DFT results

formula & space group & theory & result & measured \\
\hline
rubidium cobalt trichloride & No. 194 & HSE06 hybrid DFT & max. abs. magnetic moment per Co atom (within atomic spheres) 2.67 μ_B & ordered moment 3.19 μB (for Co, 1.5 K, neutron powder diffraction) \\
Cs$_{2}$NbTe$_{3}$ & No. 63 & HSE06 hybrid DFT & max. abs. magnetic moment per Nb atom (within atomic spheres) 0.80 μ_B & - \\